{"formula": "Rb2P2S6", "sg": "Immm", "xc": "r2SCAN+rVV10", "average on-site force constant of Rb [N/m]": 27, "average on-site force constant of P [N/m]": 383, "average on-site force constant of S [N/m]": 154}
{"formula": "zinc hexathiohypodiphosphate (Zn2P2S6)", "sg": "P-1", "xc": "r2SCAN+rVV10", "average Zn Bader charge [e]": 0.97, "average P Bader charge [e]": 1.35, "average S Bader charge [e]": -0.77}
{"formula": "LaScC (lanthanum scandium carbide)", "sg": "Pmmn", "case": "(010) surface plane, film thickness 9.2 Å", "xc": "vdW-DF3-opt1", "calculated band-gap energy [eV]": 0.0}
{"formula": "CdZn2S3 (cadmium zinc sulfide)", "sg": "P3m1", "case": "pressure: 1.5 GPa", "xc": "PBEsol+D3(BJ)", "calculated Eg^dir [eV]": 1.725}
{"formula": "intermetallic Ti5Ni3", "sg": "P4/mmm", "case": "scandium replacing titanium (ScTi) (14-fold site), site fraction 1/20", "xc": "MACE-MPA-0 (machine-learned potential)", "substitutional energy [eV]": 0.3}
{"formula": "Sn2PoSe6", "sg": "C2/m", "xc": "r2SCAN+rVV10", "electron eff. mass (20° off the (100) normal) [mₑ]": 0.28, "electron effective mass along b [mₑ]": 0.47, "electron m* at 20° relative to the c axis [mₑ]": 0.74}
{"formula": "intermetallic CaNiAl4", "sg": "Cmcm", "xc": "r²SCAN", "atomic volume [Å3/atom]": 17}
{"formula": "RbMnVCl6 (rubidium manganese vanadium chloride)", "sg": "C2", "xc": "r2SCAN+U+rVV10", "energy above the convex hull [meV atom⁻¹]": 25, "crystallographic density Dx [g/cm^3]": 2.63}
{"formula": "pyrochlore La2Mo2O7", "xc": "r²SCAN", "crystallographic density Dx [g/cm^3]": 6.50, "energy relative to competing phases [meV atom⁻¹]": 56, "cohesion energy [eV atom⁻¹]": 6.41, "density of states at the Fermi energy [per eV per atom]": 0.23}
{"formula": "CsRbK4Bi2", "sg": "P-6m2", "xc": "r2SCAN+rVV10", "E_form [eV atom⁻¹]": -0.5}
{"formula": "ZrPd2Sb (zirconium palladium antimonide)", "sg": "P63/mmc", "case": "(10-10) surface plane, film thickness 11.5 Å", "xc": "PET-MAD-S 1.6 (machine-learned potential)", "specific surface energy [J m-2]": 1.5}
{"formula": "La4N2Te3", "sg": "Pnma", "case": "600 K", "xc": "r2SCAN+rVV10", "cubic force at classical thermal amplitudes (% of harmonic)": 21, "percentage of the inverse lifetime of heat-carrying phonons due to four-phonon collisions": 8, "percentage of lattice thermal conductivity from wave-like tunnelling": 30}
{"formula": "amorphous Fe76Si13B11", "xc": "r²SCAN", "remark": "a learned potential made the glass; this method failed its lab check", "vibrational thermal conductivity at room temperature [W/(m K)]": 0.88}
{"formula": "anatase-type ZrO2", "sg": "I41/amd", "case": "at 12 GPa", "expt.": "ZrO2 (monoclinic, P21/c) at ambient pressure: smallest direct gap 5.3 eV (electron energy loss spectroscopy)", "xc": "r²SCAN", "calculated Eg^dir [eV]": 4.776}
{"formula": "amorphous 47ZrO2-31TiO2-11HfO2-11MgO (mol%)", "xc": "r2SCAN+rVV10", "remark": "a learned potential made the glass; this method failed its lab check; its conductivities tend to be low", "κAF(600 K) [W/(m K)]": 1.26}
{"formula": "PdSnS3 (palladium tin sulfide)", "sg": "C2/m", "xc": "r2SCAN with spin–orbit coupling", "remark": "The undoped crystal's own electrons and holes change the coefficient by 10 μV/K or more up to 10¹⁸ per cm³ at 900 K, and the second set's often at heavier doping and lower temperature too. Those values hang on the gap, and on giving electrons and holes the same relaxation time. r2SCAN usually makes a gap too narrow. HSE06 gives these bands a gap of 1.97 eV", "carrier concentration n = p in the undoped material at 600 K [cm⁻³]": 1.2e+15, "carrier concentration n = p in the undoped material at 900 K [cm⁻³]": 1.2e+17}